Within DFT (r2SCAN), Cu4 Ru1 Zr5 (P4/mmm, tetragonal) is found to have a 4d-projected local density of states at the Fermi level per eV per zirconium atom of 0.76, a 4d-projected local density of states at the Fermi level per eV per ruthenium atom of 0.33 and a 3d-projected local density of states at the Fermi level per eV per copper atom of 0.12.
Within DFT (r2SCAN), Ca4 Ge1 Hf3 O12 (P1̄, triclinic) is found to have a G-modulus of 101 GPa and an E of 254 GPa.
MgIn2S4 (P63mc) was studied in r2SCAN+D3(BJ), where its volume equals 23.3 Å³/atom. Experiment gives MgIn2S4 (Fd-3m) a volume of 21.80 Å³/atom (diffraction).
2H-copper(I) aluminate was studied in RPA@r2SCAN, where its ΔEf equals -2.38 eV/atom.